Computed values

B2NP [Amm2, no. 38], -3% [100] uniaxial strain; GFN1-xTB (tight binding); calculated band gap: 0.56 eV
disodium sulfide (Na2S) [P-62m, no. 189]; DFT-HSE06; calculated band gap: 2.98 eV
Ni7Ca3B2 [R-3m, no. 166]; DFT-PBE; shear modulus: 55 GPa; Young's modulus: 140 GPa
cadmium(II) oxide (CdO) [P6_3/mmc, no. 194]; DFT-HSE06; calculated band gap: 1.11 eV; vs expt.: CdO (Fm-3m): optical gap = 2.3 eV (direct)
Pu2Lu3B4 [P-3m1, no. 164]; DFT-PBE; density: 12.25 g/cm³; energy above competing phases: 57 meV/atom; cohesive energy: 5.31 eV/atom; states at Fermi level: 0.97 per eV per atom
B11 CuTi(100) surface, 6.2 Å thick film; WC (remark: doubtful: it includes the strain energy of another functional's geometry); surface energy: 2.29 J/m²
Cd2CaAs2 [P-3m1, no. 164]; PET-OMAD-S (machine-learned potential); elastic constant C44: 26.54 GPa; Poisson's ratio (Hill average): 0.267; longitudinal speed of sound in a polycrystal: 3.986 km/s; transverse speed of sound in a polycrystal: 2.246 km/s; elastic Debye temperature: 259.9 K
C15 LaPt2 [Fd-3m, no. 227]; DFT-r2SCAN; volume: 20.0 Å³ per atom; vs expt.: volume = 19.43 Å³/atom (diffraction)